Laboratory data

## Gd (P63/mmc, 2 atoms per cell)
Measured results
cell volume: 65.69 Å³

## SnH12C2N6Cl6 (C2/c, 108 atoms per cell, 298 K, diffraction)
Measured results
cell volume: 1535 Å³